DFT results

At the PET-OMat-S (machine-learned potential) level, the (1 1 0) surface plane of ordered Cd₀.₅Zn₀.₅Te (I4̄2d, #122) (6.7 Å thick layer) shows an E_surf of 0.2 J/m2. At the DFT-r2SCAN level, C14 Laves phase ZrTc₂ shows a mass density of 9.34 g/cm^3, an E_hull (compound itself excluded from the hull) of -47 meV/atom, an atomization energy per atom of 6.42 eV atom⁻¹ and a total density of states (TDOS) at EF of 0.90 per eV per atom. According to MACE-MPA-0 (machine-learned potential), Ge2Si (I-4m2) (+2% biaxial strain in the (001) plane) (remark: without LO-TO splitting) has a highest Γ-point phonon frequency of 324 1/cm. At the DFT-PBEsol level, Ag1 Mo3 (P4/mmm, #123) (remark: without LO-TO splitting) shows a highest Γ-point phonon frequency of 260 1/cm. At the DFT-r2SCAN level, La2MgO4 (Cmce) shows a formation energy per atom of -3.4 eV atom⁻¹. At the vdW-DF-cx level, Pt3 Te2 (R3̄m, #166) shows a magnetic moment per atom of 0.0 Bohr magnetons per atom. According to DFT-r2SCAN, NaTi3N4 (Cmmm) has a shear modulus of 184.5 GPa and an E-modulus of 439 GPa. According to r2SCAN+rVV10, Co1 Ge2 O6 Rb1 (R3, #146) has an average volume per atom of 14 Å³ per atom. Measurements on ZnF2 (P42/mnm) find a band gap of 7.0 eV. At the DFT-HSE06 level, rutile ZnF₂ (P4₂/mnm, #136) shows a calculated energy gap of 6.2 eV. Experimentally, Sr2TiO4 (I4/mmm) at ambient pressure has a volume of 13.58 Å³/atom (diffraction). According to rigid-ion Morse (force field), Ruddlesden-Popper Sr2TiO4 (I4/mmm) (at 2 GPa) has an average volume per atom of 14 Å³ per atom. According to DFT-PBEsol, C4 Ta3 Ti1 (Pm3̄m, #221) has a longitudinal acoustic velocity (polycrystalline average) of 7.188 km s⁻¹, a polycrystalline transverse sound velocity of 4.333 km s⁻¹ and a Debye temperature from elastic constants of 646.6 K. At the HSE06+D3 level, Y2GeI2 (R-3m) shows a magnetic moment per atom of 0.0 Bohr magnetons per atom. According to derived from perturbation theory for the dielectric response (r2SCAN), Hf2GeN2I4 (Pm) has a difference between the in-plane principal refractive indices of 0.274. According to r2SCAN+rVV10, O2 Pb1 Rb2 (P1̄, #2) has a mass density of 5.59 g/cm^3, an E_hull (compound itself excluded from the hull) of -12 meV/atom and an atomization energy per atom of 3.50 eV atom⁻¹. At the r2SCAN, Reuss's bound at 300 K level, Ca2 La1 O6 Sb1 (Pc, #7) shows a Reuss bulk modulus KR at 300 K (r2SCAN) of 128.3 GPa. In the lab, CsCl (Pm-3m) at ambient pressure shows a static permittivity of 7.2 (infrared reflectivity oscillator fit). At the DFT (LDA) level, B2 CsCl (P = 1.5 GPa) shows a static k value of 7. According to PBEsol+DMFT at 600 K with a fixed double counting, Co2 Y1 (P6/mmm, #191) (double counting: fixed, kelvin: 600) has a share of the density of states projected onto magnetic ions at the poorer gap edge in dynamical mean-field theory (0 if there is no gap or a wide band sets it) of 0.0 %. According to a relaxation time of 10 fs in r2SCAN with spin-orbit coupling, Ca1 N3 Nd3 O1 (P4/mmm, #123) (temperature: 600, doping: 20) has a power factor S²σ at optimal electron doping at 600 K for a relaxation time of 10 fs of 10.6 μW/(cm K²) and a peak thermoelectric power factor (PF) for holes at 600 K with a constant relaxation time of 10 fs of 64.1 μW/(cm K²). According to DFT-PBE, the (112̄0) surface plane of ordered Hg₀.₅Zn₀.₅Se (P3m1, #156) (8.3 Å thick layer) (remark: doubtful: it includes the strain energy of another functional's geometry) has an E_surf of 0.2 J/m2. At the PET-MAD-S 1.6 (machine-learned potential) level, F1 N1 Ni2 (P4̄m2, #115) shows a second-order elastic constant C44 of 35.99 GPa. At the DFT-PBEsol level, ordered Ge₀.₅Si₀.₅O₂ (I4̄, #82) shows a second-order elastic constant C33 of 63.26 GPa, a second-order elastic constant C44 of 21.40 GPa, a Poisson's ratio (Hill) of 0.157, a longitudinal acoustic velocity (polycrystalline average) of 4.395 km s⁻¹, a polycrystalline transverse sound velocity of 2.803 km s⁻¹ and a Debye temperature from elastic constants of 368.1 K. According to DFT-PBE, CaPd2Sn (Fm-3m) has a formation energy per atom of -0.7 eV atom⁻¹. At the DFT-PBE level, Sc2TaPt5 (P4/mmm) shows a magnetic moment per atom of 0.0 Bohr magnetons per atom. According to r2SCAN+rVV10, Al2 O6 Sb1 Tl1 (P3̄, #147) has a mass density of 5.82 g/cm^3, an E_hull (compound itself excluded from the hull) of 155 meV/atom and an atomization energy per atom of 5.22 eV atom⁻¹.